## V3NiAl2C (Fd-3m)
r²SCAN results
E_above_hull: 0.0 meV atom⁻¹
E_coh: 5.34 eV per atom
density of states at the Fermi level: 0.56 per eV per atom
bare electronic specific heat coefficient γ: 9.31 mJ/(mol K²)
density: 5.55 g/cm³

## ScRuZn (Imma)
r²SCAN results
E_above_hull: 51 meV atom⁻¹
E_coh: 4.36 eV per atom
density of states at the Fermi level: 0.73 per eV per atom
bare electronic specific heat coefficient γ: 5.16 mJ/(mol K²)
density: 7.26 g/cm³

## EuB4O7 (Pmn21)
r²SCAN results
entropy of lattice vibrations at 50 K: 8 J/(mol K)
entropy of lattice vibrations at 100 K: 28 J/(mol K)
entropy of lattice vibrations at 200 K: 76 J/(mol K)
entropy of lattice vibrations at 298 K: 126 J/(mol K)
entropy of lattice vibrations at 600 K: 266 J/(mol K)
entropy of lattice vibrations at 1000 K: 398 J/(mol K)

## SrAg2ZnGa (Imm2)
r²SCAN results
E_above_hull: 69 meV atom⁻¹
E_coh: 2.62 eV per atom
density of states at the Fermi level: 0.40 per eV per atom
bare electronic specific heat coefficient γ: 4.65 mJ/(mol K²)
density: 6.67 g/cm³

## Lu2Hf2O7 (C2/m)
r²SCAN results
C_V,m at 50 K: 50 J/(mol K)
C_V,m at 100 K: 108 J/(mol K)
C_V,m at 200 K: 179 J/(mol K)
C_V,m at 298 K: 216 J/(mol K)
C_V,m at 600 K: 255 J/(mol K)
C_V,m at 1000 K: 267 J/(mol K)

## NdAuAl (Pnma)
r²SCAN results
remark: 4f levels left out
E_above_hull: 0.0 meV atom⁻¹
density of states at the Fermi level: 0.69 per eV per atom
bare electronic specific heat coefficient γ: 4.89 mJ/(mol K²)
density: 9.18 g/cm³
ΔE_f with SOC: -0.823 eV per atom

## ZnSnSb2 (I-42d)
r2SCAN+rVV10 results
equilibrium volume at room temperature: 31.27 Å³ per atom
mass density at room temperature: 5.68 g/cm³
static bulk modulus: 50 GPa
K(T = 0 K): 49 GPa
K(T = 300 K): 48 GPa
heat capacity at constant pressure (T = 300 K): 96.4 J/(mol K)
experimental value: density = 5.752 g/cm³ (chalcopyrite, X-ray), bulk modulus = 52.6 GPa (polycrystal, from pulse-echo speeds of sound extrapolated to zero porosity)

## MgRh3Ir2 (C2/m)
r²SCAN results
E_above_hull: 58 meV atom⁻¹
E_coh: 5.53 eV per atom
density of states at the Fermi level: 0.93 per eV per atom
bare electronic specific heat coefficient γ: 13.20 mJ/(mol K²)
density: 14.02 g/cm³
ΔE_f with SOC: -0.162 eV per atom